r2SCAN meta-GGA predicts that CsHf2LuO6 (space group R-3) has a volume per atom of 20.0 A^3/atom.

r2SCAN+rVV10 gives CF3Sc3 (space group R-3) a volume per atom of 13.1 A^3/atom.

r2SCAN meta-GGA predicts that Cu2P (space group Fm-3m) has a volume per atom of 13.5 A^3/atom.

DFT (PBEsol) gives Ag2ZnSnS2Te2 (space group Fmm2) a volume per atom of 26.4 A^3/atom.

r2SCAN meta-GGA gives Ga2LiNZr3 (space group Fd-3m) a volume per atom of 16.1 A^3/atom.

r2SCAN meta-GGA predicts that AuBaMgZn2 (space group Imm2) has a volume per atom of 23.7 A^3/atom.

PET-MAD-S 1.6 (machine-learned potential) gives F2K (space group I4/mmm) a volume per atom of 16.4 A^3/atom.

PET-MAD-S 1.6 (machine-learned potential) gives Au3Sn (space group Imm2) a volume per atom of 19.4 A^3/atom.

r2SCAN meta-GGA gives Nb6Pd7 (space group R-3m) a volume per atom of 16.4 A^3/atom.

r2SCAN meta-GGA gives ordered Al0.5Ga0.5N (space group P3m1) (ordering with P3m1 symmetry, 38% of pairs unlike) a volume per atom of 10.9 A^3/atom.

DFT (PBEsol) predicts that Cl6InK2Li (space group P-3m1) has a volume per atom of 26.1 A^3/atom.

Experiment gives GaLiS2 (Pna21) a volume of 19.90 Å³/atom (diffraction). TM gives GaLiS2 (space group P-4m2) a volume per atom of 19.4 A^3/atom.

MACE-MPA-0 (machine-learned potential) predicts that FeIrTi2 (space group Fm-3m) has a volume per atom of 14.2 A^3/atom.

As measured, AlAs (F-43m) has a volume of 22.67 Å³/atom (diffraction). PET-OMAD-S (machine-learned potential) gives B8 AlAs a volume per atom of 18.0 A^3/atom.

DFT (PBEsol) predicts that PdCuSb2 (space group P-3m1) has a volume per atom of 19.6 A^3/atom.

r2SCAN meta-GGA predicts that SrCe2S4 (space group I-42d) has a volume per atom of 23.9 A^3/atom.